Crystal, Symmetry, System, Method, Remark, Result, measured
CdV4O11, C2/m, -, r²SCAN, -, heat of formation -2.4 eV per atom, -
SbSiSe3, R-3, electrons, HSE06 + spin-orbit coupling, -, maximum PF/τ at 300 K 15 ×10¹⁰ W/(m K² s); maximum PF/τ at 600 K 34 ×10¹⁰ W/(m K² s); maximum PF/τ at 900 K 44 ×10¹⁰ W/(m K² s), -
MgGeO3, P21/m, -, HSE, -, theoretical smallest valence-to-conduction band separation at the same k-point 5.22 eV; theoretical Eg (with SOC) 5.09 eV, "MgGeO3 (Pbca): optical gap = 5.68 eV (polycrystal, 295 K, diffuse reflectance)"
pyrochlore Hg2Ni2OF6, -, -, HSE, -, optical permittivity ε_opt 3.22; index of refraction (n) 1.79; optical birefringence 0.000; optical reflectivity at photon energies below Eg 0.081; high-frequency polarizability α∞ 14.1 Å³ per formula unit, -
Mg6PtCu5, Cmmm, -, r²SCAN, -, heat of formation -0.2 eV per atom, -
BaAu2SiSeS3, P1, -, r²SCAN+rVV10 and r²SCAN, -, vibrational frequency with the highest IR intensity 486 cm⁻¹; integrated molar absorption coefficient of the strongest IR band 563 km/mol; total integrated IR intensity 1935 km/mol; frequency of the highest polar LO mode 519 cm⁻¹, -
SrCa2Sn, Cmcm, 119Sn Mössbauer spectrum, r²SCAN, -, δ(Sn) relative to CaSnO3 or SnO2 1.86 mm/s; asymmetry parameter η of the Sn EFG tensor 0.92, -
C10H20Cl3NbO2, P-1, -, r²SCAN+rVV10, -, E_above_hull 153 meV/atom; cohesive energy of the solid 4.27 eV per atom; volumetric mass density 1.78 g/cc, -
RuPdGaAl, F-43m, "Si dopant on a Ga site (Si_Ga), 1 out of 8", r²SCAN, -, unit-cell edge length a 6.020 angstrom; mean distance between the dopant and its 8 nearest neighbours 2.555 angstrom; ΔV_atom/V_atom -0.333 %, -
C10H20N6NiO8S2, P-1, -, r²SCAN+rVV10 shifted to the HSE06 gap, -, long-wavelength refractive index 1.71; optical permittivity ε_opt 2.91; refractive index at a wavelength of 589 nm 1.73; birefringence in the long-wavelength limit 0.286; optical anisotropy Δn (589 nm) 0.310; Abbe no. 40, -
Zr6O11, Pmm2, holes, r²SCAN + spin-orbit coupling, "The undoped crystal's own electrons and holes change the coefficient by 10 μV/K or more up to 10¹⁸ per cm³ at 600 K and up to 10¹⁹ at 900 K, and the second set's often at heavier doping and lower temperature too. Those values hang on the gap, and on giving electrons and holes the same relaxation time. r2SCAN usually makes a gap too narrow. HSE06 gives these bands a gap of 1.15 eV", maximum PF/τ at 300 K 4.2 ×10¹⁰ W/(m K² s); maximum PF/τ at 600 K 8.3 ×10¹⁰ W/(m K² s); maximum PF/τ at 900 K 14 ×10¹⁰ W/(m K² s), -
FeTeS, Pmn21, -, r²SCAN, -, E_above_hull 167 meV/atom; cohesive energy of the solid 3.50 eV per atom; volumetric mass density 6.89 g/cc; formation enthalpy with spin-orbit coupling -0.195 eV per atom, -
Lu2Ni3Si5, Ibam, -, r²SCAN, -, bulk modulus 149 GPa, -
MgMnBi2S4Cl2, C2/m, "(010) surface, 3.8 Å film", r²SCAN, not the ground state, E_surf 0.3 J/m^2, -
Zn2In2S5, P6_3mc, temperature: 600 K, r²SCAN+rVV10, -, lattice thermal conductivity along the a axis 2.0 W m⁻¹ K⁻¹; lattice thermal conductivity κl in the b direction 2.0 W m⁻¹ K⁻¹, -
Mn3Pd12In, P4/mmm, -, r²SCAN, -, d ln M/d ln V 0.29; hydrostatic bulk modulus 161 GPa, -
MgZn7S2O6, P3m1, -, r²SCAN, -, heat of formation -1.6 eV per atom, -
Ag2FeSbO6, P2_1/c, -, r²SCAN+U, -, bulk modulus 162 GPa, -
CoCN2, P6_3/mmc, -, r²SCAN and HSE06, -, optical permittivity ε_opt 5.03; ε0 − ε∞ 5.62; index of refraction (n) 2.24; optical birefringence 0.916; optical reflectivity at photon energies below Eg 0.147; high-frequency polarizability α∞ 5.57 Å³ per formula unit, -
SrV2O2F8, C2/m, -, HSE, -, theoretical E_gap 5.3 eV, -
SnGeS2, P21, -, G0W0 with spin-orbit coupling, -, theoretical E_gap 2.2 eV, -
Ca2MgN2, P21/c, -, HSE, -, theoretical E_gap 2.4 eV, -
MgGaO(BO3), Pnma, "(001) surface, ending in half a plane of O over Ga", r²SCAN, -, E_surf 1.1 J/m^2, -
rhombohedral YOF, R-3m, Zr dopant on an Y site (Zr_Y), HSE, -, (+/0) defect level above the top of the valence band 5.56 eV; donor ionization energy (+/0) 1.08 eV; acceptor ionization energy (0/-) 6.00 eV; (0/-) defect level below the bottom of the conduction band 0.64 eV; (-/2-) defect level above the top of the valence band 6.38 eV; (-/2-) defect level below the bottom of the conduction band 0.26 eV, -
InSeH, P1, -, HSE06+D3(BJ), -, lowest optical-branch frequency at the BZ center (negative for an imaginary mode) 39.87 cm⁻¹, -
Nb10Ge6S, P-31m, -, r²SCAN, -, per-atom electron population of the occupied Nb(4d) states 4.3; mean energy of the filled niobium 4d states measured from the Fermi level -2.79 eV; per-atom electron population of the occupied Ge(4s) states 1.2; mean energy of the filled germanium 4s states measured from the Fermi level -9.82 eV; per-atom electron population of the occupied Ge(4p) states 2.8; mean energy of the filled germanium 4p states measured from the Fermi level -3.85 eV, -
V2O3F, Amm2, -, r²SCAN+U, -, nearest-neighbour V–O distance 1.73 angstrom; nearest-neighbour V–F distance 1.98 angstrom, -
Rb2NaAgF6, Fm-3m, -, r²SCAN, -, maximum spin moment within an atomic sphere 0.96 μB, -
K2PtI4Cl2, C2/m, -, r²SCAN+rVV10, -, E_above_hull 37 meV/atom; cohesive energy of the solid 2.90 eV per atom; volumetric mass density 4.71 g/cc; formation enthalpy with spin-orbit coupling -1.065 eV per atom, -
Mg2NiO4, Imma, -, r²SCAN+U, -, Vzz(Ni) -8.11 ×10²¹ V/m²; asymmetry parameter η of the Ni EFG tensor 0.15; magnitude of e²qQ/h at the Ni site 31.8 MHz; highest NQR transition frequency for Ni 15.9 MHz, -
CrV3S8, P-6m2, -, HSE, -, theoretical E_gap 0.0 eV, -
La4AgSe2S, P2/m, -, r²SCAN+rVV10, -, Vzz(Ag) -6.29 ×10²¹ V/m²; asymmetry parameter η of the Ag EFG tensor 0.22; Vzz(S) -0.65 ×10²¹ V/m²; asymmetry parameter η of the S EFG tensor 0.97; magnitude of e²qQ/h at the S site 1.10 MHz; highest NQR transition frequency for S 0.628 MHz, -